DFT results

| Compound | Space group | System | lab value | Method | Remark | Result |
|---|---|---|---|---|---|---|
| Zn₂Mg₁₅Ba₂ | R3̄m | - | - | r2SCAN | - | shear modulus 21.2 GPa; Young's modulus 52.4 GPa; Poisson ratio 0.24; density 2.64 g/cm³; hydrostatic bulk modulus 33.2 GPa; universal anisotropy index 0.18 |
| IrAsSe | Pca2₁ | hole transport | - | r2SCAN + SOC | - | Seebeck coefficient at 600 K (doping 1e+18 per cm³) 723 μV/K; Seebeck coefficient at 600 K (doping 1e+19 per cm³) 525 μV/K; Seebeck coefficient at 600 K (doping 1e+20 per cm³) 330 μV/K; Seebeck coefficient at 600 K (doping 1e+21 per cm³) 152 μV/K |
| Cr₃CuO₈ | C2/m | temperature: 300 K | - | r2SCAN+U | - | frequency below which heat is carried in 100 nm grains (50%) 99 cm-1; frequency below which heat is carried in 100 nm grains (90%) 316 cm-1 |
| InY₃O₆ | R3 | - | - | HSEsol | - | volume 13.7 Å³ per atom |
| CdCu₂GeTe₂S₂ | C2 | temperature: 300 K | - | r2SCAN | - | cubic forces at classical thermal displacements percent of harmonic 22; four phonon percent of heat carrying phonons scattering 14; tunnelling percent of conductivity 2 |
| Ba3YTi2O9 | P-3m1 | - | - | r2SCAN | - | elastic constant (C11) 244 GPa; elastic constant (C12) 90.0 GPa; elastic constant (C13) 82.2 GPa; elastic constant (C33) 219 GPa; elastic constant (C44) 70.9 GPa; elastic constant (C14) -2.0 GPa |
| cubic BaF₂ | - | Li interstitial defect | - | r2SCAN with HSE06 band edges | further charges may be stable | emission width at 300 K (hole capture at charge 0) 0.74 eV |
| V₂Ta₂TiB₆ | Cmmm | - | - | r2SCAN | - | quadrupole coupling size (Ta) 465 MHz; highest NQR line (Ta) 99.7 MHz; field gradient Vzz (V) 1.49 ×10²¹ V/m²; field gradient's asymmetry (V) 0.32; quadrupole coupling size (V) 1.88 MHz; highest NQR line (V) 0.398 MHz |
| MgZrN2 | R-3m | (10-14) surface | - | HSE06, as a correction to r2SCAN+rVV10 | - | surface ionisation energy by HSE06 at the most stable face 4.70 eV; surface electron affinity by HSE06 2.67 eV |
| CaV2O4 | Fddd | - | CaV2O4 (monoclinic distorted CaFe2O4-type, P21/c): ordered moment = 1.01 μB (single crystal, for V, 6 K, single-crystal neutron diffraction) | HSE06 | - | sizes of the largest moments within atomic spheres (V) 1.56 μB |
| BiNi₂Y₅ | I4/mcm | - | - | r2SCAN | - | wavelength (dip in reflectance) 460 nm; reflectance (dip in reflectance) 41 % |
| CdAl2Se2S2 | C2 | - | - | r2SCAN | - | electron mass (at 13° from c) 0.23 m_e; electron mass (at 13° from the normal to the bc plane) 0.24 m_e; electron mass (along b) 0.34 m_e |
| Zn₆VTi | P6̄m2 | - | - | r2SCAN | - | resistivity times mean free path along worst axis 31.7 ×10⁻¹⁶ Ω m² |
| CaNi₂O₅ | Pmmn | - | - | HSE06 | - | Young's modulus in HSE06 113 GPa; shear modulus in HSE06 43 GPa; bulk modulus in HSE06 105 GPa; Young's modulus over density 29.2 GPa cm³/g |
| Cr₂VSi | P4₂/mmc | - | - | r2SCAN | - | absorption of a small sphere in water (400 to 700 nm) 8.4 μm²/μm³; absorption of a small sphere in water (700 to 1350 nm) 2.7 μm²/μm³ |
| ZnV₃ | Cmmm | - | - | r2SCAN | - | elastic constant (C11) 161 GPa; elastic constant (C12) 138 GPa; elastic constant (C22) 226 GPa; elastic constant (C23) 88.5 GPa; elastic constant (C33) 226 GPa |
| CuBaO₂ | R3̄m | - | - | HSE06 | - | sizes of the largest moments within atomic spheres (Cu) 0.54 μB; sizes of the largest moments within atomic spheres (O) 0.21 μB |
| Na₄P₄O₁₂·4H₂O | P1̄ | - | - | r2SCAN | - | bulk modulus 30 GPa |
| CrCu₃Cs₂F₁₂ | R3̄m | - | - | HSE06 | - | computed band gap 0.00 eV |
| Fe2Ir | C2/m | - | - | PBEsol | doubtful: it relaxed to a cell whose proportions differ from the given one's by over 8% | computed band gap 0.00 eV |
| ZrAg₄Se₄ | I4̄2m | hole transport | - | HSE06 + SOC | - | Seebeck coefficient at 600 K (doping 1e+18 per cm³) 692 μV/K; Seebeck coefficient at 600 K (doping 1e+19 per cm³) 494 μV/K; Seebeck coefficient at 600 K (doping 1e+20 per cm³) 300 μV/K; Seebeck coefficient at 600 K (doping 1e+21 per cm³) 131 μV/K |
| ZrKCsCl₆ | P3̄1c | - | - | r2SCAN+rVV10 | - | energy above hull 77 meV/atom; cohesive energy 4.01 eV/atom; density 2.47 g/cm³ |
| V₂Ba₃O₈ | R3̄m | - | volume = 15.70 Å³/atom (diffraction) | PBEsol | - | volume 15.5 Å³ per atom |
| Ge₃Si(0 1 0) slab | Pmc2₁ | film thickness: 20.6 Å, termination: H | - | HSE12 | - | surface electron affinity 3.33 eV |
| Sn₄PdIr₃Ba₂ | P4̄m2 | - | - | r2SCAN | - | states at Fermi level with spin-orbit coupling 0.69 per eV per atom |
| Co₂As₂O₅ | P1̄ | - | - | r2SCAN+U | - | magnetisation 0.29 T |
| IrSn2 | - | (311) film, about 8 Å thick, with Pb for the outermost Sn | - | BEEF-vdW | - | work function 4.43 eV |
| Au₂K₂RbCsSb₂ | Pm | - | - | PBEsol | - | formation energy -0.46 eV per atom |
| ZnCo(HPO₃)₂·5H₂O | P1̄ | - | - | r2SCAN+U | - | other spins edge below the valence band top 0.46 eV; other spins edge above the conduction band bottom 0.96 eV |
| Cr₅SiB₂(0 0 1) slab | I4/mcm | - | - | the study of adsorption in HSE06 (starting from r2SCAN's structures) | - | adsorption energy of H by HSE06 -0.40 eV; adsorption energy of N by HSE06 -1.78 eV; adsorption energy of H less that of N by HSE06 1.38 eV |
| Ni₁₀LaSr | Pmmm | - | - | r2SCAN | - | quadrupole coupling size (La) 32.5 MHz; highest NQR line (La) 6.96 MHz |
| La4SiO8 | Pnma | O vacancy, site 8d at 0.0 0.51 0.26 | - | DD-RSH-CAM | - | transition level above valence band (-1/-2) 6.53 eV; transition level below conduction band (-1/-2) 0.53 eV |